{"formula": "gillespite-type CaCrSi4O10", "xc": "r²SCAN+U", "mean atomic volume [Å³ per atom]": 13, "experiment": "volume 12.86 Å³/atom (diffraction)"}